Compound & Space group & Case & measured & Method & Remark & Result \\
\hline
wurtzite GaN & P6₃mc & Fᵢ–P(N) pair & - & DFT-HSE06 & shallow levels aren't counted & highest stable charge state 3 e; most negative stable charge state -1 e \\
Y3GaSi3 & Imm2 & - & - & DFT-r2SCAN & - & Drude plasma frequency 3.2 eV; r.m.s. band velocity at the Fermi level 0.49 ×10⁶ m/s; electronic density of states N(EF) for both spin directions 0.34 per eV per atom; total e–ph coupling constant 0.27; transport electron-phonon coupling constant 0.29; λtr-weighted median phonon energy 18 meV \\
Sn₃S₄ & C2/m & - & - & r²SCAN+rVV10 & - & phonon free energy Fph(50 K) 29 meV per atom; phonon free energy Fph(100 K) 24 meV per atom; phonon free energy Fph(200 K) 1 meV per atom; phonon free energy Fph(298 K) -32 meV per atom; phonon free energy Fph(600 K) -176 meV per atom; phonon free energy Fph(1000 K) -427 meV per atom \\
ScZr₂Co₂ & P4/mbm & - & - & DFT-r2SCAN & - & Sc-3d N(EF) per eV per Sc atom 0.88; Zr-4d N(EF) per eV per Zr atom 0.88; Co-3d N(EF) per eV per Co atom 0.62 \\
CsNaSiS₃ & P1̄ & - & - & r²SCAN+rVV10 & - & magnitude of the Na quadrupole coupling constant 1.56 MHz; max. NQR freq. (Na) 0.780 MHz; Vzz at the Si nucleus -3.64 ×10²¹ V/m²; electric field gradient asymmetry η at the silicon nucleus 0.83 \\
SrMg₃(CO₃)₄ & R32 & at 300 K & - & DFT-r2SCAN & - & heat capacity at constant volume (Cv) 2.43 MJ/(m³ K) \\
La₂Au₄Al₃Sn & P4̄m2 & - & - & DFT-r2SCAN & - & ΔHf -0.8 eV/atom \\
Ba₃Au₄Al₄ & Cmcm & - & - & DFT-r2SCAN & - & theoretical band gap with SOC 0.00 eV \\
BaZn(BO3)F & P-6 & S on F's site, in the growth that favours it most & - & r²SCAN with HSE06 band edges & further charges may be stable & defect formation enthalpy with the Fermi energy at midgap 1.71 eV \\
CoAl(110) in contact with AlN(101̄0) & - & - & - & r²SCAN+rVV10 with HSE06 band edges & - & electron barrier height 3.01 eV \\
TlCu₂AsBr₆ & R3̄ & - & - & DFT-HSE06 & - & theoretical smallest valence-to-conduction band separation at the same k-point 2.56 eV; theoretical band gap with SOC 2.41 eV; theoretical smallest direct gap including spin–orbit coupling (SOC) 2.41 eV \\
SrYGa₃ & Cmcm & - & - & DFT-r2SCAN & - & average QTAIM atomic volume of Sr 22.7 Å^3; average QTAIM atomic volume of Y 17.8 Å^3; average QTAIM atomic volume of Ga 27.7 Å^3 \\
BiSbTe2S & R3m & at 300 K & - & r²SCAN+rVV10 & - & cubic anharmonicity of the forces at classical thermal amplitudes as a percentage of the harmonic term 19; percentage share of four-phonon interactions in the scattering of heat-conducting phonons 11; percentage contribution of tunneling to thermal conductivity 11 \\
Ge₃AsTe₄ & Imm2 & - & - & r²SCAN+rVV10 & - & ε″ (interband, 0.5 eV) 57; ε″ (interband, 0.75 eV) 79; ε″ (interband, 1 eV) 123; ε″ (interband, 1.25 eV) 84; ε″ (interband, 1.5 eV) 65; ε″ (interband, 2 eV) 35 \\
MoInO₄ & P2₁/c & (001) slab, 3.6 Å film & - & DFT-HSE06 & doubtful: differences from other cells or methods may come from unequal k-meshes, smearings or other settings & highest spin moment of any atom 0.513 Bohr magnetons \\
LiSrSbS₃ & P2₁/c & holes in the valence band & - & HSE06 with spin–orbit coupling & - & S (600 K, doping 1e+18 cm⁻³) 659 uV/K; S (600 K, doping 1e+19 cm⁻³) 461 uV/K; S (600 K, doping 1e+20 cm⁻³) 270 uV/K; S (600 K, doping 1e+21 cm⁻³) 108 uV/K \\
Pb₃Cd₂S₂Se₃ & R3m & - & - & DFT-PBEsol & doubtful & mean clamped-ion dielectric constant 16.35; static refractive index n(0) averaged over directions 4.043 \\
HoRh₆Ge₄ & P6̄m2 & - & - & DFT-r2SCAN & - & reflectivity for light of wavelength 450 nm 51 %; reflectivity for light of wavelength 550 nm 49 %; reflectivity for light of wavelength 633 nm 55 %; reflectivity for light of wavelength 650 nm 56 % \\
monolayer WSi2N4 on CuZn(110) & - & - & - & r²SCAN+rVV10 with HSE06 band edges & this method failed a lab check: a barrier's change between two contacts, against spectra & electron barrier height 1.47 eV; hole barrier height 1.22 eV \\
Na₂HgO₂ & I4/mmm & at 600 K & - & DFT-r2SCAN & - & wavenumber below which vibrational modes carry 50% of the heat current 56 cm-1; wavenumber below which vibrational modes carry 90% of the heat current 193 cm-1 \\
KLa2OsO6 & P21/c & - & - & DFT-r2SCAN & - & magnitude of the spin contribution to the osmium magnetic moment in the presence of SOC 1.34 Bohr magnetons \\
ThRu4P12 & Im-3 & - & - & DFT-r2SCAN & - & C11 353 GPa; C12 91.1 GPa; C44 126 GPa \\
RbAgRhCl₆ & P312 & - & - & r²SCAN+rVV10 & - & magnetization 0.045 T; spin polarization P at the Fermi energy -100 % \\
Co₂AlB₂ & Cmmm & - & - & DFT-r2SCAN & - & magnetic moment 0.0 μB per atom \\
C7H5NO5 & P-1 & - & - & r²SCAN+rVV10 & - & N 2p PDOS per atom integrated over occupied states 1.8; DOS-weighted average of E − E_VBM over occupied N 2p states -7.52 eV \\
Mn3Fe2Co & Pm & - & - & DFT-PBEsol & - & V/N 11 Å³ per atom \\
Hf₂Sn & Pnma & - & - & DFT-r2SCAN & - & Hf-5d N(EF) per eV per Hf atom 0.84; Sn-5s N(EF) per eV per Sn atom 0.010; Sn-5p N(EF) per eV per Sn atom 0.13 \\
Sr₂Sb₂O₂Se₃ & C2/m & - & - & DFT-r2SCAN & - & B/G ratio 1.97; compressional wave velocity 3.65 km s⁻¹; S-wave velocity VS 2.01 km s⁻¹; average acoustic velocity 2.24 km s⁻¹; Debye temperature TD 232 K; theoretical minimum κL 0.51 W/m·K \\
ZnWO₄ & P2/c & - & bulk modulus 145 GPa (wolframite, powder, high-pressure x-ray diffraction) & DFT-r2SCAN & - & K0 161 GPa \\
Sr₃ScRhO₆ & R3̄c & at 300 K & - & DFT-r2SCAN & - & wavenumber below which vibrational modes carry 50% of the heat current 86 cm-1; wavenumber below which vibrational modes carry 90% of the heat current 248 cm-1 \\
GaAl₇N₈ & Cm & point defect Si(Al), site 4b at 0.25 0.25 0.5 & - & DD-RSH-CAM & further charges may be stable & (0/+1) defect level above the top of the valence band 5.99 eV; (0/+1) defect level below the bottom of the conduction band 0.06 eV \\
Mg₈Au₂Ga & Immm & - & - & DFT-r2SCAN & - & Au-5d N(EF) per eV per Au atom 0.027; Ga-4s N(EF) per eV per Ga atom 0.045; Ga-4p N(EF) per eV per Ga atom 0.56 \\